monoclinic ZrO2 (P21/c), Al on Zr's site next to C on O's site
functional: DFT-HSE06
remark: the host may rearrange around Al_Zr–C_O(+5); Al_Zr–C_O(+5) may not be converged; the host may rearrange around Al_Zr(+1); C_O(+6) may not be converged
binding energy (positive if they attract) (Fermi level at the host's own trapped hole's level): 1.65 eV

Pb2YSbO6 (C2/c)
functional: DFT-r2SCAN
volume: 14.5 Å³/atom
experimental value: volume = 14.33 Å³/atom (300 K, diffraction)

amorphous Ga2O3, Au on Ga's site, mean over sites
functional: DFT-r2SCAN
remark: the same calculation in HSE06 failed its lab check; a learned potential made the glass
transition level above valence band (+1/0): 0.33 eV
transition level above valence band (0/-1): 1.84 eV
transition level above valence band (-1/-2): 1.89 eV
transition level above valence band (0/-2): 1.87 eV

Ru (0001) (P63/mmc) deposited on Sr3P2O8 (0001) (R-3m)
functional: r2SCAN+rVV10
remark: this method failed a lab check: work of separation
work of separation: 0.634 J/m²